Calculated properties

tetragonal BaZnAs₂ (space group I4/mmm) by r2SCAN+rVV10 -> average volume per atom 24.5 Å³ per atom
orthorhombic Ni₅CuZn₂ (space group Pbam) by DFT-r2SCAN -> average volume per atom 11.1 Å³ per atom
tetragonal Rh₄Ir₅ (space group I4/mmm) by DFT-r2SCAN -> average volume per atom 14.0 Å³ per atom
Fr2HfS3 (space group Cmcm) by r2SCAN+rVV10 -> average volume per atom 34.0 Å³ per atom
hexagonal RbVI₃ (space group P6₃cm) by r2SCAN+U+rVV10 -> average volume per atom 37.5 Å³ per atom [expt.: volume = 37.76 Å³/atom (diffraction)]
tetragonal HfV₃N₄ (space group I4/mmm) by DFT-r2SCAN -> average volume per atom 9.5 Å³ per atom
orthorhombic Al₂O₂(CO₃) (space group Pbam) by r2SCAN+rVV10 -> average volume per atom 9.1 Å³ per atom
FrSiS3 (space group Cc) by r2SCAN+rVV10 -> average volume per atom 29.1 Å³ per atom
cubic Pd₂AgAs (space group Fm3̄m) by rVV10 -> average volume per atom 16.6 Å³ per atom
In₀.₆₂₅Rh₀.₃₇₅N (space group P6₃mc), random substitutional alloy by DFT-r2SCAN (remark: The cell didn't keep the structure that is given, since its atoms lie 0.29 Å (rms) from their sites, so its values are those of a distorted form) -> average volume per atom 14.2 Å³ per atom
rhombohedral RbLuSe₂ (space group R3̄m) by r2SCAN+rVV10 -> average volume per atom 28.9 Å³ per atom [expt.: volume = 29.06 Å³/atom (153 K, diffraction)]
trigonal BaAt₂ (space group P3̄m1) by r2SCAN+D3(BJ) -> average volume per atom 55.0 Å³ per atom